{"compound": "TiAl3", "space_group": "P4/mmm", "method": "EAM (force field)", "average volume per atom [Å^3/atom]": 17.0}
{"compound": "CsCl-type LuHg", "space_group": "Pm-3m, no. 221", "method": "DFT-r2SCAN", "average volume per atom [Å^3/atom]": 23.7, "experimental value": "volume 23.46 Å³/atom (diffraction)"}
{"compound": "zinc-blende GaP", "space_group": "F-43m", "system": "at 4 GPa", "method": "GFN1-xTB (tight binding)", "average volume per atom [Å^3/atom]": 21.4, "experimental value": "GaP (F-43m) at ambient pressure: volume 20.24 Å³/atom (diffraction)"}
{"compound": "HfZr3N4", "space_group": "P-6m2, no. 187", "method": "DFT-PBEsol", "average volume per atom [Å^3/atom]": 11.7}
{"compound": "fluorite-type platinum dialuminide", "method": "DFT-PBE", "average volume per atom [Å^3/atom]": 17.6, "experimental value": "volume 17.20 Å³/atom (diffraction)"}
{"compound": "La2MnGaO6", "space_group": "P21/c", "method": "r²SCAN+U+rVV10", "average volume per atom [Å^3/atom]": 11.9}
{"compound": "CsAu2Cl3", "space_group": "Cmcm", "method": "DFT-r2SCAN", "average volume per atom [Å^3/atom]": 30.4}
{"compound": "magnesium dihydroxide", "space_group": "P41212, no. 92", "method": "r²SCAN+D3", "average volume per atom [Å^3/atom]": 7.3, "experimental value": "Mg(OH)2 (P-3m1): volume 8.15 Å³/atom (diffraction)"}
{"compound": "SrCuScSe3", "space_group": "Cmcm, no. 63", "method": "vdW-DF3-opt2", "average volume per atom [Å^3/atom]": 22.2}
{"compound": "Ti2InC MAX phase", "method": "DFT-PBEsol", "average volume per atom [Å^3/atom]": 14.7}
{"compound": "KAu4Si", "space_group": "Cmcm, no. 63", "method": "DFT-r2SCAN", "average volume per atom [Å^3/atom]": 22.1}
{"compound": "LaLuAl2O6", "space_group": "Pmn21, no. 31", "method": "DFT-r2SCAN", "average volume per atom [Å^3/atom]": 10.5}